orthorhombic Ba2PdO4 (space group Cmmm, no. 65) was studied in HSE, where its calculated bandgap equals 1.73 eV.
Within r²SCAN+rVV10, rhombohedral AgInBi (space group R3m, no. 160) is found to have a calculated bandgap of 0.00 eV.
Within r²SCAN, hexagonal Nb6CuP2 (space group P-62m, no. 189) (lattice fixed to that of Zr6CuP2) is found to have a calculated bandgap of 0.00 eV.
monoclinic C6H8O4Zn (space group P2/c, no. 13) was studied in HSE, where its calculated bandgap equals 6.87 eV.
Within r²SCAN, corrected for spin-orbit coupling, Ba2CoWO6 (space group Fm-3m) is found to have a calculated bandgap of 0.69 eV. In the lab, it shows an optical gap of 2.32 eV (powder, surface photovoltage at room temperature).
Within GW (G0W0 from r²SCAN), monoclinic Ca3In3S3ICl2 (space group Cm, no. 8) is found to have a calculated bandgap of 3.33 eV.
SrCa2P2 (space group P-3m1) was studied in HSE, where its calculated bandgap equals 2.34 eV.
orthorhombic BaCuScTe3 (space group Cmcm, no. 63) was studied in r²SCAN, where its calculated bandgap equals 0.48 eV.
tetragonal Tl2GeI2Cl2 (space group I4/mmm, no. 139) was studied in HSE, where its calculated bandgap equals 1.93 eV.
orthorhombic Rb2UBr5 (space group Pnma, no. 62) was studied in r²SCAN+U, where its calculated bandgap equals 2.43 eV.
NaCu(SO4)2 (space group C2/m) was studied in HSE, where its calculated bandgap equals 1.74 eV.
monoclinic K3PaU2Te6 (space group C2/m, no. 12) was studied in HSE, where its calculated bandgap equals 0.00 eV.
Within HSE, monoclinic C15H7BBr4F2N2 (space group C2/c, no. 15) is found to have a calculated bandgap of 2.22 eV.
NbZnCd2 (space group P4/mmm) was studied in LDA, where its calculated bandgap equals 0.00 eV.
Within HSE, triclinic TaSbF10 (space group P-1, no. 2) is found to have a calculated bandgap of 7.43 eV.
D019 Ti3In (space group P63/mmc) was studied in mBEEF, where its calculated bandgap equals 0.00 eV.